Computed values

compound, symmetry, system, method, V/N [Å3/atom], experiment
monoclinic Mn₃Li₂O₂Se₂, P2₁/m, -, DFT-r2SCAN, 14.8, -
hexagonal Sr₄OI₆, P6₃mc, -, r2SCAN+rVV10, 34.8, "volume 35.77 Å³/atom (150 K, diffraction)"
Zn2SSe, P-4m2, -, r2SCAN+D3(BJ), 20.7, -
rock salt ScSb, Fm3̄m, at 3 gigapascals, DFT-PBEsol, 23.5, ScSb (Fm-3m) at ambient pressure: volume 25.05 Å³/atom (diffraction)
Na2InNbS4, I-42m, -, r2SCAN+rVV10, 23.7, -
orthorhombic GaAl₂N₃, Immm, -, MACE-MPA-0 (machine-learned potential), 8.8, -
Pt6Si2Ge, P-6, -, PET-OMAD-S (machine-learned potential), 14.6, -
RhLuO₃ perovskite, -, -, DFT-r2SCAN, 11.1, -